DFT results

Experimentally, PbSe (Fm-3m) has a shear modulus of 26.2 GPa (isotropic average of measured elastic constants), a Young's modulus of 65.2 GPa (300 K, ultrasonic pulse-echo), a C11 of 123.7 GPa (rock salt, 298 K), a C12 of 19.3 GPa (300 K) and a C44 of 15.53 GPa (cubic, single crystal, 298 K).
Task: estimate the GGA-PBEsol result for rock-salt lead selenide.
Answer: shear modulus (Hill average) 30.31 GPa, Young's modulus (Hill average) 76.57 GPa, elastic constant C11 138.8 GPa, elastic constant C12 11.43 GPa and elastic constant C44 17.50 GPa

Task: estimate the PET-OMAD, anharmonic (SCPH), static frequency at 300 K, on a structure that the potential relaxed and DFT didn't result for dolomite CaMg(CO3)2 (R-3) (temperature: 300).
Answer: static frequency of the lowest optical mode at Γ at 300 K by SCPH in a learned potential 139 cm⁻¹

Task: estimate the HSEsol result for magnesium polonide (P6₃mc, No. 186).
Answer: energy of formation -0.75 eV per atom

Task: estimate the PBE+D3(BJ) result for a 2D sheet of HfZrS₂Se₂ (Cm, No. 8) (number of layers: 3).
Answer: cleavage energy 0.44 J/m²

Task: estimate the AM05 result for hexagonal cadmium sulphide.
Answer: lowest optical phonon at the zone centre (negative if imaginary) 43.97 cm⁻¹

In experiments on RuAl (Pm-3m), the volume is 13.39 Å³/atom (diffraction).
Task: estimate the GGA-PBE result for B2 RuAl (Pm-3m).
Answer: volume 13.6 Å³ per atom

Task: estimate the the learned potential PET-OMATPES, at its own relaxed structure and not DFT's result for LiV₂SiO₆ (C2, No. 5).
Answer: volume in a learned potential, at its own relaxed structure 10.87 Å³ per atom, formation energy in a learned potential, at its own relaxed structures -2.659 eV per atom and energy above rivals in a learned potential, at its own relaxed structures 62 meV per atom

Q: What does GGA-PBEsol give for cadmium carbonate (R3̄c, No. 167) (constrained to the ZnCO₃ lattice)?
A: The hole mass (harmonic mean over directions) is 1.401 m_e.

Q: What does GGA-PBEsol give for LiBePS₄ (I4̄, No. 82)?
A: The energy of formation is -0.75 eV per atom.

Q: What does r²SCAN give for Ta3Ni4Bi2 (I4/mmm)?
A: The density is 12.43 g/cm³, the energy above competing phases is 156 meV/atom, the cohesive energy is 5.31 eV/atom and the states at Fermi level is 0.55 per eV per atom.

Task: estimate the r2SCAN+U result for Cs₆V₂Br₅F₇ (P4/mmm, No. 123).
Answer: density 4.45 g/cm³ and energy above competing phases 36 meV/atom

Task: estimate the GGA-PBEsol result for ferroelectric sodium nitrite (biaxially strained by +1% in the (010) plane).
Answer: lowest optical phonon at the zone centre (negative if imaginary) 126.6 cm⁻¹